Computed values

[r²SCAN+SOC] CdHg2Zn2Se5 (cadmium mercury zinc selenide) (I-4m2), -2% equibiaxial strain in (001): calculated minimum direct energy gap = 0.333 eV
[HSE06] LiO (lithium oxide) (P-6m2): calculated minimum direct energy gap = 4.659 eV; vs observed: LiO (P63/mmc): optical gap 3.0 eV (powder, 295 K, UV/Vis diffuse reflectance)
[HSE06] Cs2NaInI4 (cesium sodium indium iodide) (P2/m), +3% equibiaxial strain in (001), other strain components zero: calculated minimum direct energy gap = 3.700 eV
[evGW0@r²SCAN] SnHgSe2 (tin mercury selenide) (I-42d): calculated minimum direct energy gap = 1.328 eV